Calculated properties

According to HSE06, Ca2AsI in R-3m has a calculated min. direct gap of 2.57 eV. At the HSE06 level, LaSb3F12 in R3m shows a calculated min. direct gap of 6.56 eV. According to HSE06, tetragonal yttrium orthophosphate has a calculated min. direct gap of 8.08 eV. In the lab, it shows an optical gap of 8.55 eV (powder, 7 K, exciton peak in VUV luminescence excitation spectrum). At the HSE06 level, Si5H4 in Imma shows a calculated min. direct gap of 2.02 eV. At the HSE06 level, hexagonal RbCuC$_2$ in P6$_3$/mmc shows a calculated min. direct gap of 3.53 eV and a density ρ of 2.29 g/cc. According to r²SCAN+rVV10, Sr2PtBi in I4/mmm has a calculated min. direct gap of 0.41 eV. At the HSE06 level, beta-cesium lead tribromide shows a calculated min. direct gap of 2.38 eV. According to HSE06, orthorhombic YCrS$_3$ in Pnma has a calculated min. direct gap of 1.15 eV.